crystal & space group & case & functional & remark & result & lab value \\
\hline
hexagonal lutetium manganite & P6$_3$cm & - & r2SCAN+U & - & B/G 2.19; longitudinal wave velocity 6.04 km s⁻¹; shear wave velocity 3.22 km s⁻¹; average speed of sound 3.60 km s⁻¹; Debye temperature 469 K; κ$_L$,min 1.3 W m-1 K-1 & - \\
Y$_3$CuSe$_2$ & C2/m & - & DFT (r2SCAN) & - & ΔE$_f$ -1.4 eV atom⁻¹ & - \\
Li$_8$As$_2$Se & Immm & - & DFT (r2SCAN) & - & volume per atom 15 A^3/atom & - \\
BaMn$_2$FeSi$_2$O$_9$ & C2 & evaluated at temperature T = 300 K & r2SCAN+U & - & κ-weighted median phonon group velocity for transport along the most conductive direction 2.1 km s⁻¹; κ-weighted median phonon lifetime for transport along the most conductive direction 1.4 ps & - \\
Y$_6$Zn$_5$Ge & Cmmm & - & DFT (r2SCAN) & - & germanium electric field gradient (V$_{zz}$) 1.81 ×10²¹ V/m²; η of the EFG at Ge 0.64; magnitude of C$_Q$(Ge) 8.59 MHz; highest zero-field quadrupole resonance frequency of the Ge nuclei 1.38 MHz & - \\
In$_2$ZrCl$_6$ & P$\bar{3}$1m & - & vdW-DF-cx & doubtful & average electron effective mass 1.90 m_e & - \\
C$_{12}$H$_6$N$_4$O$_2$Zn & Pc & holes & HSE06+SOC & - & highest power factor normalised by the relaxation time at 300 K 5.4 ×10¹⁰ W/(m K² s); highest power factor normalised by the relaxation time at 600 K 10 ×10¹⁰ W/(m K² s); highest power factor normalised by the relaxation time at 900 K 14 ×10¹⁰ W/(m K² s) & - \\
In (indium) & Cmcm & - & DFT (r2SCAN) & - & average net Bader charge per In atom 0.00 e & - \\
SrPdAgSi$_2$ & I$\bar{4}$m2 & - & DFT (r2SCAN) & - & magnitude of C$_Q$(Pd) 31.5 MHz; highest zero-field quadrupole resonance frequency of the Pd nuclei 9.46 MHz; silver electric field gradient (V$_{zz}$) 2.50 ×10²¹ V/m²; η of the EFG at Ag 0.00; silicon electric field gradient (V$_{zz}$) 0.96 ×10²¹ V/m²; η of the EFG at Si 0.13 & - \\
PdPt$_5$Cu$_4$ & P4/mmm & - & DFT (r2SCAN) & - & bare conduction-electron plasma energy E$_p$ 6.48 eV; smallest eigenvalue of the unscreened plasma frequency tensor 5.53 eV; plasmonic figure of merit −ε′/ε″ at 633 nm 0.76; solar energy absorption of an opaque layer 28 %; VLT (10 nm film) 25 %; width of the hyperbolic frequency range 0.00 eV & - \\
LaScB$_{12}$ & P4/mmm & - & DFT (r2SCAN) & - & width of the hyperbolic frequency range 0.00 eV; average interband dielectric loss factor ε″ over the 800–2500 nm band 8.4 & - \\
LaAs$_2$ (lanthanum diarsenide) & Cc & lanthanum 3d core state, reference: fcc lanthanum, in space group 225 & DFT (r2SCAN) & - & initial-state shift -0.69 eV & - \\
Y$_2$C$_3$Sb & Pc & - & r2SCAN+rVV10 & - & ΔE$_f$ -0.6 eV atom⁻¹ & - \\
Cs$_3$RbAu$_2$P$_2$ & Pm & - & r2SCAN+rVV10 & - & formation energy relative to the convex hull 5 meV atom⁻¹; cohesion energy 2.81 eV atom⁻¹; density ρ 5.92 g/cm^3; formation energy with SOC -0.576 eV atom⁻¹ & - \\
Bi8Te3 & R-3m & - & r2SCAN+rVV10 & - & density ρ 8.85 g/cm^3; energy above the lowest-energy combination of other phases 6 meV atom⁻¹; cohesion energy 2.66 eV atom⁻¹; density of states at the Fermi level 0.06 per eV per atom & - \\
C$_{18}$H$_{16}$N$_2$O$_4$ & P$\bar{1}$ & - & DFT (r2SCAN) & - & r2SCAN band gap without spin-orbit coupling 2.72 eV & - \\
CsSrN$_9$ & C2/c & point defect Ar$_{i}^{0}$, 44-atom simulation cell & HSEsol & - & computed widest gap in the density of states around E$_F$ 5.068 eV; computed occupied-unoccupied gap 5.068 eV & - \\
NbV$_2$Al$_2$ & C2/m & - & DFT (r2SCAN) & The state that began with all its spins parallel has lost its moments, and lies 3.5 meV per spin above this order in r2SCAN, which is far less than parallel spins do in the model. So its spins don't follow the model, and none of these values can be relied on & average spin moment per V atom including induced moments 0.45 Bohr magnetons & - \\
LaPd2GaSi & P4/nmm & - & DFT (r2SCAN) & - & bare conduction-electron plasma energy E$_p$ 4.76 eV; smallest eigenvalue of the unscreened plasma frequency tensor 3.77 eV; position of the lowest plasmon resonance 13.77 eV; plasmonic figure of merit −ε′/ε″ at 633 nm 0.34; solar energy absorption of an opaque layer 37 %; VLT (10 nm film) 37 % & - \\
HgCdS2 & P21/m & - & r2SCAN+rVV10 & - & volume per atom 24 A^3/atom & - \\
HfZr2Ni4Bi4 & I-42m & - & DFT (r2SCAN) & - & average electron effective mass 0.37 m_e & - \\
ReSi (rhenium monosilicide) & P$\bar{6}$m2 & - & DFT (r2SCAN) & - & volume per atom 14 A^3/atom & ReSi (P213): volume = 13.61 Å³/atom (diffraction) \\
CoNi & C2/m & - & DFT (r2SCAN) & - & magnetic moment at the Co site 1.99 Bohr magnetons; magnetic moment at the Ni site 0.81 Bohr magnetons & CoNi (alloy, Fm-3m): ordered moment = 1.8 μB (for Co, neutron diffuse scattering); CoNi (Fm-3m): ordered moment = 0.6 μB (for Ni, neutron diffraction) \\
BaMn2(AsO4)2 & R-3 & - & r2SCAN+U & - & volume per atom 14 A^3/atom & - \\
CaRuPd2Ga4 & R-3m & - & DFT (r2SCAN) & - & electronic density of states at the Fermi level N(E$_F$) 0.31 per eV per atom & - \\
Zr$_{0.51}$Mo$_{0.49}$ metallic glass & - & - & DFT (r2SCAN) & a learned potential made the glass & DC electrical resistivity at 300 K in the Kubo–Greenwood formalism 130 micro-ohm cm & - \\
Nb$_2$VMo$_3$ & P4/mmm & - & DFT (r2SCAN) & - & CIELAB lightness 81; CIELAB a* (+ red, − green) -2; b* coordinate in CIELAB colour space 0.00; chroma C* 2 & - \\
Sr$_4$SeS$_3$ & C2/m & point defect F$_{S}$, Wyckoff position 4i (0.25, 0, 0.75) & r2SCAN+rVV10 with HSE06 band edges & - & (+/0) defect level above the top of the valence band 3.14 eV; (+/0) defect level below the bottom of the conduction band 0.14 eV & - \\
Ti$_5$CuIn$_4$ & P4/mmm & - & DFT (r2SCAN) & - & electron occupation of the 3d subshell per titanium atom 2.9; band center ε_3d − E$_F$ of occupied Ti states -1.34 eV; electron occupation of the 3d subshell per copper atom 9.6; band center ε_3d − E$_F$ of occupied Cu states -3.42 eV; electron occupation of the 5s subshell per indium atom 1.1; band center ε_5s − E$_F$ of occupied In states -6.30 eV & - \\
Li$_3$LaU$_2$Se$_6$ & C2/m & - & DFT (r2SCAN) & - & net magnetic moment μ 0.5 Bohr magnetons per atom & - \\
WNi14Ge & P4/mmm & - & DFT (r2SCAN) & - & tungsten electric field gradient (V$_{zz}$) -5.59 ×10²¹ V/m²; η of the EFG at W 0.00; germanium electric field gradient (V$_{zz}$) -1.14 ×10²¹ V/m²; η of the EFG at Ge 0.00; magnitude of C$_Q$(Ge) 5.42 MHz; highest zero-field quadrupole resonance frequency of the Ge nuclei 0.903 MHz & - \\
Zr$_3$Ni$_4$Si$_4$ & Immm & - & DFT (r2SCAN) & - & ρ(300 K) for 8 nm × 8 nm wire (r2SCAN, SOC-corrected where applicable) 66.5 micro-ohm cm; electron Drude lifetime τ$_D$ at T = 300 K from r2SCAN, with spin–orbit correction if any 51.4 fs; phonon contribution to the resistivity at 77 K from Ziman's formula with the r2SCAN functional and any spin-orbit coupling (SOC) correction 3.65 micro-ohm cm; plasma frequency ω$_p$ (r²SCAN, with any spin-orbit correction) 1.72 eV; temperature coefficient of the phonon-limited resistivity at 300 K 0.390 % per K; resistivity anisotropy ρ$_{max}$/ρ$_{min}$ (r2SCAN, with any spin-orbit correction) 3.84 & - \\